DFT results

crystal, symmetry, case, functional, remark, result, experiment
LaMg4Pt2, No. 136, -, DFT (PBE), -, magnetization M 0.00 μB/atom, -
ScGa2, No. 74, -, DFT (PBE), -, computed energy band gap 0.00 eV, -
Ba3IrSi3N3, No. 176, -, r2SCAN meta-GGA, -, magnetization M 0.00 μB/atom, -
RbScTe2, R-3m, -, DFT (PBE), -, magnetization M 0.00 μB/atom, -
TlFe2Se2, No. 139, -, r2SCAN meta-GGA, -, E_f -0.32 eV atom⁻¹, -
CoWN2, No. 194, -, r2SCAN meta-GGA, -, volumetric mass density 11.65 g/cm3; decomposition energy (negative if stable) 0 meV atom⁻¹; crystal binding energy relative to isolated atoms 5.92 eV atom⁻¹, -
Mo2Cl3F3, Cmcm, -, r2SCAN+rVV10, -, volumetric mass density 3.79 g/cm3; decomposition energy (negative if stable) 30 meV atom⁻¹; crystal binding energy relative to isolated atoms 4.24 eV atom⁻¹, -
LiSb(BO3)2, No. 176, -, r2SCAN meta-GGA, -, volumetric mass density 4.06 g/cm3; decomposition energy (negative if stable) 33 meV atom⁻¹; crystal binding energy relative to isolated atoms 5.54 eV atom⁻¹, -
NaAlSiO4, No. 9, -, HSE06 hybrid DFT, -, cell volume per atom 13.2 Å^3/atom, "NaAlSiO4 (P32): volume 13.44 Å³/atom (300 K, diffraction)"
wurtzite GaP, P63mc, -, PBEsol on HSE06 bands+SOC, doubtful, "one-third of the trace of the electron mobility tensor at 300 K 152.3 cm2/V·s; μn (⊥ c, T = 300 K) 165.5 cm2/V·s; electron mobility along the c axis at 300 K 125.9 cm2/V·s; 300 K hole mobility μp, avg. over crystal directions 230.0 cm2/V·s; μh in the basal plane at 300 K 259.5 cm2/V·s", "GaP (F-43m): electron mobility 250 cm²/(V s) (300 K, handbook's upper value for pure samples), electron mobility 190 cm²/(V s) (300 K, Hall mobility, highest experimental value), electron mobility 0.019 m²/(V s) (293 K), hole mobility 150 cm²/(V s) (298 K), hole mobility 150 cm²/(V s) (300 K, handbook's upper value for pure samples)"
Pt2Al5O10H3, No. 166, -, DFT (PBE), -, cell volume per atom 9.0 Å^3/atom, -
BeHgZnTe3, No. 156, -, DFT (PBEsol), -, Debye temperature (elastic) 200.9 K, -
KCuF3, No. 221, -, r2SCAN meta-GGA, -, volumetric mass density 4.12 g/cm3; decomposition energy (negative if stable) 21 meV atom⁻¹; crystal binding energy relative to isolated atoms 3.85 eV atom⁻¹; density of states at the Fermi level 0.19 per eV per atom, -
delafossite AgScO2, -, -, HSE06 hybrid DFT, -, computed Eg^dir 4.15 eV, -
NaCaAs, No. 129, -, DFT (PBEsol), -, orientationally averaged effective hole mass (harmonic average) 2.365 m_e, -
ordered SrSe0.5S0.5, No. 123, -, r2SCANh, doubtful: it includes the strain energy of another functional's geometry, excess enthalpy over a mechanical mixture of Fm-3m SrS and Fm-3m SrSe 14.25 meV atom⁻¹, -
K3Li2Au, No. 129, -, r2SCAN meta-GGA, -, solar absorptivity of a planar surface 19 %; Q_LSP (−ε′/ε″) at 555 nm 3.77; reflectance (555 nm) 83 %; luminous transmittance in daylight (10 nm film) 82 %; polarization contrast in reflectance at 555 nm 3 points, -
"AlSb-based alloy (AlAs fraction: 11%, dopant: Mg, doping level: 10^18.5/cm³, growth temp.: 900 °C, anion share: 0.7)", -, -, r2SCAN, -, log₁₀ of the hole density in cm⁻³ 18.45; acceptor ionisation energy 0.0340 eV; dopant chemical potential relative to saturation -0.655 eV, -
CdHgSSe, R3m, +1.6% uniaxial strain along [0001], PET-OMAD-S (machine-learned potential), without LO-TO splitting, top zone-centre optical mode 251 cm-1, -
Sr2Co2O5, No. 47, -, r2SCAN linear response, -, magnon bandwidth from linear-response theory 189 meV; Weiss constant θ from linear-response Jij -1104 K; linear-response magnon speed 75.2 km s⁻¹, -
K4BaP2, No. 166, -, HSE06 hybrid DFT, -, computed energy band gap 1.51 eV, -
Sc3Ru3PS2, No. 189, -, DFT (PBE), -, volumetric mass density 6.61 g/cm3; decomposition energy (negative if stable) 155 meV atom⁻¹; crystal binding energy relative to isolated atoms 5.78 eV atom⁻¹; density of states at the Fermi level 0.73 per eV per atom, -
BiNbO4, No. 141, -, r2SCAN meta-GGA, -, magnetization M 0.00 μB/atom, -
monoclinic AlNbO4, -, -, "r2SCAN, of the electrons alone, at long wavelengths", -, RI 1.975; birefringence Δn 0.120, -